First-principles data

cubic cesium cadmium chloride (Pm-3m, cubic) was studied in BLYP, where its mean atomic volume equals 32.1 Å3/atom. As measured, it has a volume of 28.12 Å³/atom (diffraction).